First-principles data

| formula | symmetry | case | theory | remark | result | experimental value |
|---|---|---|---|---|---|---|
| K₃IrO₄ | I4/mmm, No. 139 | - | DFT (r2SCAN) | - | local magnetic moment on Ir 0.66 μ_B; local magnetic moment on O 0.22 μ_B | - |
| triclinic Mg₂V₂O₇ | - | N substituting for O, site 2i at 0.29 0.58 0.04 | hybrid DFT (HSE06) | further charges may be stable | charge-state transition level (+3/+1) referenced to the VBM 1.57 eV; charge-state transition level (+3/+1) under the CBM 2.90 eV; charge-state transition level (+1/-1) referenced to the VBM 2.35 eV; charge-state transition level (+1/-1) under the CBM 2.12 eV | - |
| SiH₄Te | Amm2, No. 38 | - | r2SCAN+rVV10 | - | DOS-weighted average of E − E_VBM over occupied Te 5p states -1.66 eV | - |
| YCuSnS₃ | P2₁/m, No. 11 | +3% biaxial strain in the (001) plane, other dimensions held | DD-RSH-CAM+SOC | - | computed Eg 2.34 eV | - |
| ordered Hf₀.₅Ti₄.₅Ge₃ | P312, No. 149 | Al substituting for Ge, 1 in 12 | SOGGA | - | electronic DOS in a window of about ±0.4 eV centered on the Fermi energy 0.761 states/eV per atom | - |
| Tl₂WO₆(112̄1) slab | P321, No. 150 | - | DFT (r2SCAN) | - | surface energy σ 0.68 J m-2 | - |
| C₂₂H₂₇CoO₆Ti | P1, No. 1 | - | r2SCAN+rVV10 | - | second-order elastic constant C44 7.6 GPa; second-order elastic constant C55 4.4 GPa; second-order elastic constant C66 2.5 GPa; second-order elastic constant C14 -1.2 GPa; second-order elastic constant C15 -0.7 GPa; second-order elastic constant C16 -0.9 GPa | - |
| La₂MgCoSb | P4/mmm, No. 123 | - | r2SCAN+rVV10 | - | CIELAB lightness L* 73; a* (CIELAB colour) -2; CIE b* -5; CIELAB chroma 5 | - |
| RbKS₅ | Cm, No. 8 | on the lattice of RbKSe5 | vdW-DF-C09 | - | average electron effective mass 1.81 m_e | - |
| Ba₂HfTiS₆ | Fm3̄m, No. 225 | - | DFT (r2SCAN) | has imaginary modes; without LO-TO splitting | ω_max(Γ) 453 cm-1 | - |
| CuPtPS2 | Cmc21 | - | DFT (r2SCAN) | - | maximum longitudinal piezoelectric stress coefficient 0.27 C/m²; largest longitudinal piezoelectric modulus d 1.8 pC/N; max. shear d coefficient 5.2 pC/N; hydrostatic charge coefficient dh (absolute value) 0.2 pC/N; maximum longitudinal piezoelectric voltage coefficient 10.7 mV m/N; maximum k_t² 0.1 % | - |
| Cl | Cmce, No. 64 | at 1.5 GPa | PET-OMAD-S+D3(BJ) (machine-learned potential) | doubtful: it relaxed to a cell whose proportions differ from the given one's by over 8%; without LO-TO splitting | ω_max(Γ) 463 cm-1 | Cl (Cmce) at ambient pressure: highest zone-centre phonon 540 cm⁻¹ (15 K, Raman spectroscopy) |
| WGe₂ | I4/mmm, No. 139 | at 300 K | DFT (r2SCAN) | - | median mean free path of heat-carrying phonons 30 nm; κ-weighted median phonon speed 2.3 km s⁻¹; median relaxation time τ of the heat carriers 12 ps | - |
| RbGd(SO₄)₂ | P2/c, No. 13 | - | DFT (r2SCAN) | - | effective valence band density of states (300 K) 1.1e+21 per cm³; valence-band separation Ev1 − Ev2 within the VBM spin channel 0.00 eV; energy spacing ΔE between the α- and β-spin valence-band tops 0.03 eV | - |
| Hf₂ZrN | Immm, No. 71 | - | PET-OMat-S (machine-learned potential) | - | cell volume per atom 17.7 Å³/atom | - |
| LiPd(101̄0)/Sb₂Se₃(100) junction | - | - | r2SCAN+rVV10 | - | minimum distance across the interface d_min 2.43 angstrom | - |